DFT results

a learned potential, quasi-harmonic to first order, at constant pressure, without any electrons' part, on a structure that the potential relaxed and DFT didn't predicts that orthorhombic Ba2MnTe3 (Pnma) has a heat capacity at constant pressure at 300 K by a learned potential of 149.4 J/(mol K).

a learned potential, quasi-harmonic to first order, at constant pressure, on a structure that the potential relaxed and DFT didn't predicts that orthorhombic PrNi (Cmcm) has a heat capacity at constant pressure at 300 K by a learned potential of 49.4 J/(mol K).

a learned potential, quasi-harmonic to first order, at constant pressure, on a structure that the potential relaxed and DFT didn't predicts that rhombohedral Sc6MoO12 (R-3) has a heat capacity at constant pressure at 300 K by a learned potential of 357 J/(mol K).

a learned potential, quasi-harmonic to first order, at constant pressure, on a structure that the potential relaxed and DFT didn't gives CrO2 (Pbcn) a heat capacity at constant pressure at 300 K by a learned potential of 55.5 J/(mol K).

a learned potential, quasi-harmonic to first order, at constant pressure, without any electrons' part, on a structure that the potential relaxed and DFT didn't gives beta-NaFeO2-type magnesium silicon nitride (MgSiN2) a heat capacity at constant pressure at 300 K by a learned potential of 60.4 J/(mol K). As measured, it has a heat capacity of 61.72 J/(mol K) (polycrystal, 300 K, adiabatic calorimetry).

a learned potential, quasi-harmonic to first order, at constant pressure, without any electrons' part, on a structure that the potential relaxed and DFT didn't predicts that orthorhombic cobalt monoboride (CoB) (Pnma) has a heat capacity at constant pressure at 300 K by a learned potential of 36.4 J/(mol K). In the lab, CoB (Pnma) shows a heat capacity of 34.6 J/(mol K) (B27, 298 K).

a learned potential, quasi-harmonic to first order, at constant pressure, without any electrons' part, on a structure that the potential relaxed and DFT didn't gives Re3Tc5OsGe (Pm) a heat capacity at constant pressure at 300 K by a learned potential of 237 J/(mol K).

a learned potential, quasi-harmonic to first order, at constant pressure, without any electrons' part, on a structure that the potential relaxed and DFT didn't predicts that rhombohedral La2MgNiO6 (R-3) has a heat capacity at constant pressure at 300 K by a learned potential of 195 J/(mol K).

a learned potential, quasi-harmonic to first order, at constant pressure, without any electrons' part, on a structure that the potential relaxed and DFT didn't predicts that Sc4As3Se (Cmmm) has a heat capacity at constant pressure at 300 K by a learned potential of 188.0 J/(mol K).

a learned potential, quasi-harmonic to first order, at constant pressure, without any electrons' part, on a structure that the potential relaxed and DFT didn't gives Mg2TiRh3 (Cmmm) a heat capacity at constant pressure at 300 K by a learned potential of 138.6 J/(mol K).

a learned potential, quasi-harmonic to first order, at constant pressure, without any electrons' part, on a structure that the potential relaxed and DFT didn't gives monoclinic Cu3Mg2TaO6 (C2/m) a heat capacity at constant pressure at 300 K by a learned potential of 233 J/(mol K).

a learned potential, quasi-harmonic to first order, at constant pressure, without any electrons' part, on a structure that the potential relaxed and DFT didn't gives ZrRh4Ir (P4/mmm) a heat capacity at constant pressure at 300 K by a learned potential of 143.4 J/(mol K).

a learned potential, quasi-harmonic to first order, at constant pressure, without any electrons' part, on a structure that the potential relaxed and DFT didn't predicts that tetragonal ordered ZnSe0.25S0.75 (I-42m) has a heat capacity at constant pressure at 300 K by a learned potential of 45.6 J/(mol K).

a learned potential, quasi-harmonic to first order, at constant pressure, on a structure that the potential relaxed and DFT didn't gives trigonal silicon(IV) oxide (SiO2) (P3121) a heat capacity at constant pressure at 300 K by a learned potential of 43.8 J/(mol K). In experiments on SiO2 (amorphous), the heat capacity is 44.4 J/(mol K).

a learned potential, quasi-harmonic to first order, at constant pressure, on a structure that the potential relaxed and DFT didn't predicts that monoclinic Li4Ni3Co(PO4)4 (Pm) has a heat capacity at constant pressure at 300 K by a learned potential of 476 J/(mol K).

a learned potential, quasi-harmonic to first order, at constant pressure, without any electrons' part, on a structure that the potential relaxed and DFT didn't predicts that half-Heusler LiMgP (F-43m) has a heat capacity at constant pressure at 300 K by a learned potential of 65.1 J/(mol K).